Calculated properties

* AgRuO<sub>4</sub> in No. 88: HSE06 largest magnitude of the magnetisation integrated over one Ru-centred atomic sphere 0.36 μB
* LiInTe<sub>2</sub> in No. 164, -1.5% axial strain in the [11-20] direction: MS1 energy difference ΔE with respect to the unstrained lattice 1.127 meV atom⁻¹, uniaxial normal stress (compression negative) -0.865 GPa
* Zr<sub>3</sub>C<sub>2</sub>N in No. 139: r²SCAN-L V/N 12.7 Å3/atom
* ordered Hf<sub>0.5</sub>Zr<sub>0.5</sub>O<sub>2</sub> in No. 7, gallium atom occupying a hafnium lattice site, ordered arrangement of the alloy atoms: PBE0 (remark: some electrons of Ga_Hf(-3) may be the host's own; the host may rearrange around Ga_Hf(-3)) metastable charge-state transition level (2−/3−) referenced to the VBM 5.55 eV
* Ag<sub>2</sub>HfTeO<sub>6</sub> in No. 146: HSE06 calculated direct gap E<sub>g</sub>^dir 2.40 eV
* CuPN<sub>2</sub> in No. 122: r2SCAN phonon cutoff frequency 1113 1/cm, highest zone-centre LO frequency 1113 1/cm, first moment of the normalized phonon density of states 493 1/cm, first-moment Debye temperature 947 K, largest gap in the phonon spectrum 137 1/cm, ZPVE 91.8 meV atom⁻¹
* Ba<sub>0.5</sub>Ca<sub>0.5</sub>ZrO<sub>3</sub>/PbZrO<sub>3</sub> heterostructure, coherently strained to (001)-oriented PbZrO<sub>3</sub>: a dielectric-dependent hybrid with spin–orbit coupling (remark: this method failed a lab check: barrier for electrons) CBM of PbZrO<sub>3</sub> relative to Ba<sub>0.5</sub>Ca<sub>0.5</sub>ZrO<sub>3</sub> -0.845 eV
* Co2Ni4B in C2/m: r2SCAN (remark: the magnetic order is undecided) largest atom-resolved magnetic moment 1.99 μB, net magnetization 0.77 T, Fermi-level spin polarization magnitude 47 %, energy gain of the FM state over the most stable alternative spin configuration 0.0 meV per magnetic atom
* ZrI2 in Pmn21: HSE06 calculated monolayer bandgap E<sub>g</sub> 0.85 eV
* Ta<sub>3</sub>WB<sub>4</sub> in No. 6: r2SCAN nearest-neighbour B–B distance 1.89 Å, shortest W–B distance 2.35 Å, shortest Ta–B distance 2.36 Å
* Nb<sub>2</sub>IrCo in No. 166: HSE06 (remark: doubtful: the cell isn't fully relaxed) formation energy per atom -0.36 eV atom⁻¹
* La<sub>3</sub>In<sub>4</sub>Ge in No. 140: r²SCAN with the coupling to phonons Sommerfeld coefficient γ (r2SCAN, SOC-corrected where applicable) 23.67 mJ/(mol K²)
* BaBiO<sub>3</sub> in No. 221: r2SCAN (remark: has imaginary modes; without LO-TO splitting) top zone-centre optical mode 439 1/cm [observed: BaBiO3 (monoclinic distorted perovskite, C2/m): highest zone-centre phonon = 570 cm⁻¹ (Raman scattering)]
* CsRb(NH<sub>2</sub>)<sub>2</sub> in No. 6: r²SCAN+rVV10 unsigned quadrupole coupling constant (QCC) of Rb 1.72 MHz, highest-frequency Rb NQR line 0.928 MHz
* GaPaI6 in C2/m: r²SCAN+rVV10 convex hull distance ΔE<sub>hull</sub> 29 meV atom⁻¹, energy of cohesion 3.19 eV atom⁻¹, calculated density 5.15 g cm⁻³, formation energy with SOC -0.864 eV atom⁻¹
* Lu2N in P-3m1, on the lattice of Y2N: r2SCAN DOS within ~0.2 eV of E<sub>F</sub> 0.908 states/eV per atom, mean magnitude of the group velocity on the Fermi surface 2.962 10⁵ m/s, ħω_p (directional average) 3.312 eV, in-plane Drude plasma frequency 3.447 eV, Drude plasma energy ħω_p along the c axis 3.026 eV, orientation-averaged ρλ product 15.07 10⁻¹⁶ Ω m²